{"formula": "Co2RuFeY4", "sg": "Pm, no. 6", "case": "+0.75% biaxial strain in the (010) plane", "xc": "PBEsol", "density of electronic states g(E) within roughly 0.2 eV on either side of the Fermi level [states/eV per atom]": 0.988, "near-EF spin polarization [%]": -32.94, "largest on-site spin moment [μB]": 1.306, "energy difference ΔE with respect to the unstrained lattice [meV per atom]": 0.951, "average in-plane stress (tensile positive) [GPa]": 0.962}
{"formula": "NiPdMn2Sb2", "sg": "R3m, no. 160", "case": "-1% biaxial strain in the (0001) plane", "xc": "r2SCAN", "density of electronic states g(E) within roughly 0.2 eV on either side of the Fermi level [states/eV per atom]": 0.282, "near-EF spin polarization [%]": 45.10, "largest on-site spin moment [μB]": 4.034}
{"formula": "NbHfF6", "sg": "Fm-3m, no. 225", "case": "+1% biaxial strain in the (111) plane, other dimensions held", "xc": "LDA", "density of electronic states g(E) within roughly 0.2 eV on either side of the Fermi level [states/eV per atom]": 1.308}
{"formula": "CuAuPd6", "sg": "P4/mmm, no. 123", "case": "+2.4% uniaxial strain along [001]", "xc": "LDA", "density of electronic states g(E) within roughly 0.2 eV on either side of the Fermi level [states/eV per atom]": 1.070}
{"formula": "NiCoCaGe2", "sg": "I-4m2, no. 119", "case": "(100)-oriented surface, 7.9 Å film", "xc": "HSE06", "density of electronic states g(E) within roughly 0.2 eV on either side of the Fermi level [states/eV per atom]": 0.326, "near-EF spin polarization [%]": 35.59, "largest on-site spin moment [μB]": 1.786}
{"formula": "CoPt4CrP", "sg": "P4/mmm, no. 123", "xc": "r2SCAN", "density of electronic states g(E) within roughly 0.2 eV on either side of the Fermi level [states/eV per atom]": 0.616, "near-EF spin polarization [%]": 55.56, "largest on-site spin moment [μB]": 3.064}
{"formula": "ZnTi4", "sg": "I4/mmm, no. 139", "case": "+1.2% biaxial strain in the (100) plane", "xc": "r2SCAN", "density of electronic states g(E) within roughly 0.2 eV on either side of the Fermi level [states/eV per atom]": 1.188, "energy difference ΔE with respect to the unstrained lattice [meV per atom]": 2.907, "average in-plane stress (tensile positive) [GPa]": 2.459}
{"formula": "GaHf2Si3", "sg": "R-3m, no. 166", "xc": "WC", "density of electronic states g(E) within roughly 0.2 eV on either side of the Fermi level [states/eV per atom]": 0.500}
{"formula": "CuAu2Sr", "sg": "R-3m, no. 166", "xc": "r2SCAN", "density of electronic states g(E) within roughly 0.2 eV on either side of the Fermi level [states/eV per atom]": 0.255, "average vF [10⁵ m/s]": 8.265}
{"formula": "CuV2Si", "sg": "P4/mmm, no. 123", "xc": "r2SCAN", "density of electronic states g(E) within roughly 0.2 eV on either side of the Fermi level [states/eV per atom]": 0.528, "Drude plasma energy ħω_p averaged over directions [eV]": 4.822, "in-plane Drude plasma frequency [eV]": 5.080, "Drude plasma energy ħω_p along the c axis [eV]": 4.261, "⟨ρλ⟩ (orientational average) [10⁻¹⁶ Ω m²]": 10.59, "basal-plane ρλ [10⁻¹⁶ Ω m²]": 9.746}
{"formula": "AlCu2Rh", "sg": "P4/mmm, no. 123", "xc": "vdW-DF", "density of electronic states g(E) within roughly 0.2 eV on either side of the Fermi level [states/eV per atom]": 0.275, "average vF [10⁵ m/s]": 6.551}
{"formula": "In2Ag2MgLa", "sg": "P-3m1, no. 164", "case": "on the lattice of SrMgAg2In2", "xc": "WC", "density of electronic states g(E) within roughly 0.2 eV on either side of the Fermi level [states/eV per atom]": 0.622}
{"formula": "RuTi2", "sg": "I4/mmm, no. 139", "case": "(100)-oriented surface, 7.6 Å film", "xc": "r2SCAN", "density of electronic states g(E) within roughly 0.2 eV on either side of the Fermi level [states/eV per atom]": 0.857}
{"formula": "TiWTa", "sg": "Amm2, no. 38", "case": "on the lattice of TaWMo", "xc": "PBEsol", "density of electronic states g(E) within roughly 0.2 eV on either side of the Fermi level [states/eV per atom]": 1.140, "Drude plasma energy ħω_p averaged over directions [eV]": 5.699, "⟨ρλ⟩ (orientational average) [10⁻¹⁶ Ω m²]": 6.868}
{"formula": "IrV3GeSi3", "sg": "R3, no. 146", "xc": "PBEsol", "density of electronic states g(E) within roughly 0.2 eV on either side of the Fermi level [states/eV per atom]": 0.773}
{"formula": "Au7V", "sg": "I4/mmm, no. 139", "case": "on the lattice of VPd7", "xc": "PBEsol", "density of electronic states g(E) within roughly 0.2 eV on either side of the Fermi level [states/eV per atom]": 0.568, "near-EF spin polarization [%]": 47.55, "largest on-site spin moment [μB]": 1.854}
{"formula": "Ni3La2Ge", "sg": "P-6m2, no. 187", "case": "+1% biaxial strain in the (0001) plane", "xc": "PBEsol", "density of electronic states g(E) within roughly 0.2 eV on either side of the Fermi level [states/eV per atom]": 0.677, "energy difference ΔE with respect to the unstrained lattice [meV per atom]": 2.068, "average in-plane stress (tensile positive) [GPa]": 1.680}
{"formula": "NaFeF3", "sg": "Cmcm", "case": "+2% uniaxial strain along [010]", "lab value": "NaFeF3 (Pnma): ordered moment = 4.25 μB (for Fe, at 2 K, by neutron diffraction, on a powder)", "xc": "WC", "density of electronic states g(E) within roughly 0.2 eV on either side of the Fermi level [states/eV per atom]": 0.582, "near-EF spin polarization [%]": -100, "largest on-site spin moment [μB]": 3.394}
{"formula": "CoMn", "sg": "Cmmm, no. 65", "xc": "PBEsol", "remark": "not the ground state; doubtful", "density of electronic states g(E) within roughly 0.2 eV on either side of the Fermi level [states/eV per atom]": 1.029, "near-EF spin polarization [%]": 1.56, "largest on-site spin moment [μB]": 1.973}
{"formula": "TiTaGaAl", "sg": "Pmmm", "xc": "WC", "density of electronic states g(E) within roughly 0.2 eV on either side of the Fermi level [states/eV per atom]": 0.568, "average vF [10⁵ m/s]": 5.004}
{"formula": "AuNi3S", "sg": "Pm-3m, no. 221", "xc": "r2SCAN", "remark": "doubtful", "density of electronic states g(E) within roughly 0.2 eV on either side of the Fermi level [states/eV per atom]": 0.592}
{"formula": "MoZr4", "sg": "I4/m, no. 87", "case": "on the lattice of Ti4Mo", "xc": "mBEEF", "density of electronic states g(E) within roughly 0.2 eV on either side of the Fermi level [states/eV per atom]": 1.030}
{"formula": "Sb2Al3PAs4", "sg": "Imm2, no. 44", "xc": "r2SCAN+rVV10", "density of electronic states g(E) within roughly 0.2 eV on either side of the Fermi level [states/eV per atom]": 0.344}
{"formula": "Al5CoAg4", "sg": "P4/mmm, no. 123", "xc": "r2SCAN", "density of electronic states g(E) within roughly 0.2 eV on either side of the Fermi level [states/eV per atom]": 0.272, "near-EF spin polarization [%]": 0.16, "largest on-site spin moment [μB]": 0.936}